Calculated properties

Within DFT-HSE06, InPF6 [R-3m] is found to have a calculated band gap of 5.69 eV.
Ti2PtN [Cmcm] was studied in DFT-r2SCAN, where its calculated band gap equals 0.00 eV.
Within DFT-HSE06, perovskite NaMgF3 [Pnma] is found to have a calculated band gap of 9.41 eV.
Sr2OI2 [Ibam] was studied in DFT-HSE06, where its calculated band gap equals 4.41 eV.
Within HSE06 with spin-orbit coupling, Mg2CdTe3 [Cc] is found to have a calculated band gap of 2.42 eV.
Within DFT-HSE06, Ir4Ni4Pd [I4/mmm] is found to have a calculated band gap of 0.00 eV.
Within DFT-HSE06, TiSi2O6 [Pbca] is found to have a calculated band gap of 5.19 eV.
NaLi2AlF6 [R3] was studied in DFT-HSE06, where its calculated band gap equals 10.22 eV.
Within r2SCAN+rVV10, CsBeScTe3 [Cmcm] is found to have a calculated band gap of 1.18 eV.
Within DFT-r2SCAN, Fe2PtNiSi4 [Amm2] is found to have a calculated band gap of 0.00 eV.
Within DFT-HSE06, CsAg2F6 [R-3] is found to have a calculated band gap of 1.29 eV.
Within DFT-HSE06, LiAgMn2Cl6 [R3] is found to have a calculated band gap of 4.86 eV.
The (100) surface of Pt2CuGa [I4/mmm] (7.9 Å thick film) was studied in HISS+SOC, where its calculated band gap equals 0.00 eV.
Within HSE06+D3, Hg2SiS4 [I-42m] is found to have a calculated band gap of 2.08 eV.
W2VC2Si [Cm] was studied in HSEsol+SOC, where its calculated band gap equals 0.00 eV.
Within DFT-HSE06, Ag3AsS4 [I-42m] is found to have a calculated band gap of 1.60 eV.
Within DFT-HSE06, chalcopyrite CdSiAs2 [I-42d] is found to have a calculated band gap of 1.44 eV. When it is measured, the band gap is 1.6 eV (chalcopyrite, 298 K).
Within DFT-HSE06, K2AcPaTe4 [P2/m] is found to have a calculated band gap of 0.00 eV.
Within DFT-HSE06, Ga5As4Sb [R3m] (under 6 GPa) is found to have a calculated band gap of 0.84 eV.
Within DFT-HSE06, SnGe3Si6 [I-4m2] (-2% uniaxial strain along [110]) is found to have a calculated band gap of 0.67 eV.
Within DFT-HSE06, Ca2PtO4 [Cmmm] is found to have a calculated band gap of 3.10 eV.
ZrW2N4 [Cc] was studied in DFT-HSE06, where its calculated band gap equals 1.27 eV.
Within r2SCAN+rVV10, PbBiO2Cl [Cmcm] is found to have a calculated band gap of 2.45 eV. Experimentally, it has an optical gap of 2.45 eV (at an unstated temperature, by diffuse reflectance, on a powder).
Within r2SCAN+U, W4O10(PO4) [P212121] is found to have a calculated band gap of 0.00 eV.